formula  space group  system  expt.  method  remark  Debye temperature Θ$_{D}$ from the average sound velocity [K]
B$_{5}$N$_{2}$P$_{2}$As  Imm2  -  -  MACE-MPA-0 (machine-learned potential)  doubtful: it relaxed to a cell whose proportions differ from the given one's by over 8%  919.8
CdSn$_{2}$O$_{5}$  Cmcm  -  -  GGA-PBEsol  -  358.4
Pd$_{6}$AgAl$_{2}$  Fmmm  lattice parameters set to Pd$_{6}$CuAl$_{2}$ values  -  GGA-PBEsol  -  338.8
RbGaCl$_{3}$  C2/m  -  -  GGA-PBEsol  -  105.4
Al$_{3}$As$_{2}$Sb  Immm  -  -  HSE06 hybrid DFT  -  353.6
MoZr$_{2}$N$_{3}$  P2$_{1}$/m  -  -  MACE-MPA-0 (machine-learned potential)  -  544.7
CaAgO$_{2}$  C2/m  -  -  MACE-MPA-0 (machine-learned potential)  doubtful  308.1
LaPt$_{2}$Si  R$\bar{3}$m  -  LaPt2Si (Cmcm): Debye temperature 225 K (polycrystal, calorimetric, low-temperature specific heat)  GGA-PBEsol  -  215.0
Ba$_{2}$MgAl$_{2}$As$_{4}$  C2/m  -  -  GGA-PBEsol  -  272.1
RuTi  R$\bar{3}$m  -  -  GGA-PBEsol  -  498.7
TaCoIrNi  Pmmm  -  -  DFT-LDA  -  436.8
Pd$_{2}$CuSn  P4/mmm  -  -  r2SCAN meta-GGA  -  292.0